formula & space group & case & method & remark & volume [Å³ per atom] & measured \\
\hline
Y4ZrNbZn6 & C2/m & - & DFT-r2SCAN & - & 20 & - \\
Sr2OSe & P21/c & - & r2SCAN+rVV10 & - & 24 & - \\
Cs₃Ta₂BiO₉ & P3̄m1 & - & DFT-HSE06 & - & 14 & - \\
Tl₂CoBr₂F₂ & C2/m & - & r2SCAN+U+rVV10 & - & 23 & - \\
BaSr₂MgBr₈ & P2/m & - & r2SCAN+rVV10 & - & 35 & - \\
Zr₄CrZn₃ & P4/mmm & - & DFT-r2SCAN & - & 18 & - \\
MgFeF₆ & R3̄ & (0001) plane strained biaxially by +2.4% & DFT-PBEsol & doubtful: two programs disagree under PBEsol & 13 & - \\
wurtzite mercuric selenide & - & - & PET-MAD-S 1.6 (machine-learned potential) & - & 30 & HgSe (F-43m): volume = 28.07 Å³/atom (diffraction) \\
CsTbCdCl₆ & P312 & - & r2SCAN+rVV10 & - & 34 & - \\
Fe₅Ni & P4/mmm & uniaxial strain ∥ [001]: +1.5% & HISS & not the ground state; doubtful: the cells may be in different spin or electronic states, so their differences needn't come from the stated change & 13 & - \\
NbVAu₂ & P4/mmm & - & optPBE-vdW & - & 17 & - \\
La₂Ni₂Pt₅In & P4/mbm & - & DFT-r2SCAN & - & 18 & - \\